DFT results

r2SCAN+U gives monoclinic Rb₂Cu₃NiF₁₂ (space group #5) a calculated smallest direct band-gap energy E_g,dir of 0.88 eV. DFT-HSE06 gives orthorhombic C₈H₁₄I₂N₂ (space group #64) a calculated smallest direct band-gap energy E_g,dir of 1.73 eV, a calculated energy gap including spin-orbit interaction of 1.60 eV and a calculated lowest direct energy gap with spin–orbit effects of 1.60 eV. DFT-HSE06 gives orthorhombic CdO₂ (space group #58) a calculated smallest direct band-gap energy E_g,dir of 2.88 eV and a calculated energy gap including spin-orbit interaction of 2.68 eV. DFT-HSE06 gives monoclinic BaLaF₅ (space group #11) a calculated smallest direct band-gap energy E_g,dir of 9.24 eV. DFT-HSE06 predicts that rhombohedral CsNa₂PuI₆ (space group #146) has a calculated smallest direct band-gap energy E_g,dir of 2.89 eV. When Tl4PbTe3 (I4/mcm) is measured, the band gap is 0.19 eV (tetragonal, single crystal, ellipsometry / UV-vis diffuse reflectance). B3LYP gives Tl4PbTe3 (space group I4/mcm) a calculated smallest direct band-gap energy E_g,dir of 1.11 eV. DFT-HSE06 predicts that Am2Zr2O7 (space group Fd-3m) has a calculated smallest direct band-gap energy E_g,dir of 2.95 eV. DFT-HSE06 gives monoclinic Na₂Zn₂C₁₂O₁₂·2H₂O (space group #14) a calculated smallest direct band-gap energy E_g,dir of 4.58 eV. DFT-HSE06 predicts that monoclinic Na₃Ce₂AgSe₆ (space group #12) has a calculated smallest direct band-gap energy E_g,dir of 1.58 eV and a calculated energy gap including spin-orbit interaction of 1.43 eV. r2SCAN+rVV10 predicts that monoclinic Rb₂Ra₂O₃ (space group #12) has a calculated smallest direct band-gap energy E_g,dir of 1.35 eV and a calculated energy gap including spin-orbit interaction of 0.70 eV. DFT-HSE06 gives cubic Ac₂Hf₂O₇ (space group #227) a calculated smallest direct band-gap energy E_g,dir of 5.94 eV, a calculated energy gap including spin-orbit interaction of 5.80 eV, a crystallographic density D_x of 9.33 g cm⁻³ and a ΔE vs. competing phases of -51 meV atom⁻¹. DFT-HSE06 gives rhombohedral RbK(BF₄)₂ (space group #166) a calculated smallest direct band-gap energy E_g,dir of 10.30 eV and a calculated energy gap including spin-orbit interaction of 10.29 eV. DFT-HSE06 gives tetragonal Cd₂TeSe (space group #122) a calculated smallest direct band-gap energy E_g,dir of 1.41 eV, a calculated energy gap including spin-orbit interaction of 1.20 eV, a crystallographic density D_x of 5.60 g cm⁻³ and a ΔE vs. competing phases of 9 meV atom⁻¹. DFT-HSE06 gives triclinic C₁₇H₁₇N₃O₃ (space group #2) a calculated smallest direct band-gap energy E_g,dir of 3.85 eV and a calculated energy gap including spin-orbit interaction of 3.78 eV. r2SCAN+rVV10 gives orthorhombic CaYbBr₄ (space group #65) a calculated smallest direct band-gap energy E_g,dir of 1.03 eV and a calculated energy gap including spin-orbit interaction of 0.50 eV. DFT-HSE06 predicts that Na5Tm4Si4O16F (space group I-4) (remark: 4f levels left out) has a calculated smallest direct band-gap energy E_g,dir of 6.82 eV.